Computed values

Mn₇CaO₁₂ (space group Im3̄) | r2SCAN+U | calcium electric field gradient (V_zz): 0.00 ×10²¹ V/m² | oxygen electric field gradient (V_zz): -7.85 ×10²¹ V/m² | EFG asymmetry parameter η at the O site: 0.58 | O quadrupolar coupling constant C_Q (absolute value): 4.86 MHz | position of the highest-frequency peak in the oxygen NQR spectrum: 1.38 MHz
orthorhombic zinc silicon nitride | DFT (r2SCAN) (remark: signs depend on the cell's orientation) | second-order NLO tensor element d33: 2.48 pm/V | second-order NLO tensor element d32: -2.31 pm/V | second-order NLO tensor element d31: -0.96 pm/V
AuCrGeSe3 (space group Cmcm) | DFT (r2SCAN) | magnitude of m_s(Cr) with SOC: 2.93 μB
IrNiCaSi₂ (space group I4̄m2) | DFT (r2SCAN) | elastic modulus c11: 218 GPa | elastic modulus c12: 65.8 GPa | elastic modulus c13: 92.9 GPa | elastic modulus c33: 207 GPa | elastic modulus c44: 87.9 GPa | elastic modulus c66: 68.4 GPa
CrB4 (space group Immm) | DFT (r2SCAN) | bulk modulus K: 287 GPa; vs lab value: CrB4 (Pnnm): bulk modulus 230 GPa (powder, high-pressure X-ray diffraction)
BiAg₂O₃ (space group Pnn2) | HSE06 with spin–orbit coupling | intrinsic Seebeck coefficient at 900 K: 436 μV K⁻¹
BiLiS₂(101̄4) surface (space group R3̄m) | DFT (r2SCAN) | surface IP: 5.0 eV
Ni₃CoCa₂As₄ (space group P4̄m2) | DFT (r2SCAN) (remark: metallic, and in good metals electrons carry most of the heat) | B/G: 2.23 | speed of sound (longitudinal): 5.21 km s⁻¹ | transverse acoustic velocity: 2.76 km s⁻¹ | Debye sound velocity v_D: 3.08 km s⁻¹ | Debye characteristic temperature: 363 K | minimum lattice contribution to the thermal conductivity: 0.93 W/(m·K)
Nb₃InLiCl₉ (space group P1̄) | DFT (r2SCAN) | average electron effective mass: 13.00 m₀
V₂O₅·3H₂O (space group C2) | r2SCAN+rVV10 | calculated band-gap energy: 0.2 eV
AgPd₁₄Zr (space group P4/mmm) | DFT (r2SCAN) | ε″ (interband, 3 eV): 13 | ε″ (interband, 5 eV): 5.7
PdAu5Zn2 (space group Pbam) | DFT (r2SCAN) | average interband contribution to Im(ε) in the 800–2500 nm range: 49
CsSn4O8 (space group I4/m) | DFT (r2SCAN) | density of states at the Fermi level with spin-orbit coupling: 0.09 per eV per atom
CuLiK₂F₆ (space group Fm3̄m) | DFT (r2SCAN) | calculated smallest valence-to-conduction band separation at the same k-point: 2.03 eV
Mo₃HfC₄ (space group Cmmm), constrained to the HfTa₃C₄ lattice | r2SCAN-L | calculated band-gap energy: 0.0 eV
NdK₂P₅O₁₅ (space group Cc) | DFT (r2SCAN) | density-of-states mass of conduction electrons: 0.54 m₀ | 300 K effective density of conduction-band states N_C: 1e+19 cm^-3 | CB1–CB2 separation: 0.46 eV | effective mass of holes: 41 m₀ | m*_DOS,h: 16 m₀ | effective density of states for holes at T = 300 K: 1.6e+21 cm^-3
CuAg₂PTe₄ (space group I4̄), holes in the valence band | HSE06 with spin–orbit coupling | (PF/τ)_max (300 K): 5.9 ×10¹⁰ W/(m K² s) | (PF/τ)_max (600 K): 21 ×10¹⁰ W/(m K² s) | (PF/τ)_max (900 K): 38 ×10¹⁰ W/(m K² s)
ZrSrN₂ (space group R3̄m) | AFQMC on cohesion (against r2SCAN) | auxiliary-field quantum Monte Carlo correction to the cohesive energy: 0.11 eV atom⁻¹
PrAgPb (space group P63mc), holes | r2SCAN with spin–orbit coupling (remark: The undoped crystal's own electrons and holes change the coefficient by 10 μV/K or more up to 10²⁰ per cm³ at 300 K, up to 10²⁰ at 600 K and up to 10²⁰ at 900 K, and the second set's often at heavier doping and lower temperature too. Those values, of which some even have their sign reversed, hang on the overlap, and on giving electrons and holes the same relaxation time. r2SCAN can close a real gap. In the DFT code and without spin-orbit coupling, HSE06 gives these bands no gap) | thermoelectric power at 300 K and a carrier density of 1e+18 cm⁻³: -23 μV K⁻¹ | thermoelectric power at 300 K and a carrier density of 1e+19 cm⁻³: -23 μV K⁻¹ | thermoelectric power at 300 K and a carrier density of 1e+20 cm⁻³: -20 μV K⁻¹ | thermoelectric power at 300 K and a carrier density of 1e+21 cm⁻³: 14 μV K⁻¹
B2 RuHf | DFT (r2SCAN) | intraband plasma frequency Ω_p: 4.2 eV | Fermi velocity v_F (rms): 0.82 ×10⁶ m/s | density of states at the Fermi level for both spins: 0.17 per eV per atom | total e–ph coupling constant: 0.11 | transport EPC parameter: 0.10 | λ_tr-weighted median phonon energy: 21 meV
Co3(AsO4)2 (space group P21/c) | r2SCAN+U | shear modulus G: 44 GPa | modulus of elasticity: 114 GPa
tribarium diantimonide (Ba₃Sb₂) (space group P3̄m1) | rev-vdW-DF2 (remark: doubtful: the gap is so narrow that the bands may be inverted) | hole effective mass (harmonic mean over directions): 0.203 m₀
C₂HgN₂Se₂ (space group P2₁/c), uniaxially strained by -3% along [010] | rVV10 | hole effective mass (harmonic mean over directions): 1.173 m₀ | strain energy: 0.820 meV per atom | uniaxial stress (tension positive): -0.425 GPa
Mo₃W₂S₄Se₆ (space group Cm), 2D sheet, 2-layer | r2SCAN+D3(BJ) | average nearest-neighbor distance: 2.450 Å | geometric thickness (center to center of the outermost atoms): 9.944 Å | average layer spacing d_avg: 6.433 Å